Computed values

DFT (PBEsol) gives As1 Ca1 Cd1 H1 [P6₃mc, hexagonal] (remark: doubtful) a static dielectric constant of 17.

r2SCAN meta-GGA gives Au5 Ga2 La1 Sn1 [P4/mmm, tetragonal] a quadrupole coupling size (Ga) of 6.24 MHz, a highest NQR line (Ga) of 3.12 MHz, a field gradient Vzz (Sn) of -3.17 ×10²¹ V/m² and a field gradient's asymmetry (Sn) of 0.00.

HSE06 with spin–orbit coupling predicts that n-type carriers in pharmacolite (CaHAsO₄·2H₂O) has a Seebeck coefficient at 900 K (doping 1e+18 per cm³) of -552 μV/K, a Seebeck coefficient at 900 K (doping 1e+19 per cm³) of -355 μV/K and a Seebeck coefficient at 900 K (doping 1e+20 per cm³) of -170 μV/K.

r2SCAN meta-GGA predicts that Au2 Ga1 Zn8 [C2/m, monoclinic] has an interband ε2 (0.5 eV) of 132, an interband ε2 (0.75 eV) of 86, an interband ε2 (1 eV) of 66, an interband ε2 (1.25 eV) of 45, an interband ε2 (1.5 eV) of 35 and an interband ε2 (2 eV) of 19.

r2SCAN+rVV10 predicts that Pm-3m Sr3SnO(100) on Fm-3m MgS(100) has a shortest distance across of 2.17 Å and an interface dipole of -0.07 eV.

r2SCAN meta-GGA gives layered hexagonal MgMoN₂ (remark: without LO-TO splitting) a highest zone-center phonon of 793 cm-1.

r2SCAN+rVV10 gives TlSnPS4 [Pna21] a bulk modulus of 24 GPa.

r2SCAN+rVV10 gives C₃H₇NO₂ [Pna2₁, orthorhombic] an electrons per atom (filled shells, N 2p) of 4.0 and a band centre from the valence band top (filled shells, N 2p) of -6.73 eV.

r2SCAN meta-GGA predicts that NaCl-type InSe (under uniaxial strain of +2% in the [001] direction) has a lowest optical phonon at the zone centre (negative if imaginary) of 59.56 cm⁻¹.

r2SCAN meta-GGA predicts that As1 Au2 K1 [Cmcm, orthorhombic] has a formation energy of -0.4 eV/atom.

r2SCAN meta-GGA gives Au2 Ir1 La4 Pt1 [P2/m, monoclinic] a states at the Fermi level of 0.54 per eV per atom.

r2SCAN+rVV10 predicts that InN (112̄0) (P6₃mc) on top of AgGaSe₂ (101) (I4̄2d) has a work of separation of 1.12 J/m², a shortest distance across of 1.88 Å and an interface dipole of -0.27 eV.

HSE06 hybrid DFT predicts that stannite Cu₂HgSiTe₄ [I4̄2m, tetragonal] has a calculated band gap of 0.9 eV.

r2SCAN+rVV10 with HSE06 band edges predicts that Ir (001) deposited on HfO₂ (111) (baddeleyite structure) has an electron barrier of 2.33 eV.

r2SCAN meta-GGA predicts that Fe4 Ni3 Si1 [Immm, orthorhombic] has a field gradient Vzz (Si) of -0.71 ×10²¹ V/m² and a field gradient's asymmetry (Si) of 0.48.

the learned potential PET-MAD, at its own relaxed structure and not DFT's gives Ga [Immm, orthorhombic] a volume in a learned potential, at its own relaxed structure of 19.96 Å³ per atom, a formation energy in a learned potential, at its own relaxed structures of 0.017 eV per atom and an energy above rivals in a learned potential, at its own relaxed structures of 17 meV per atom. Measurements on Ga (Cmcm) find a volume of 18.63 Å³/atom (220 K, diffraction).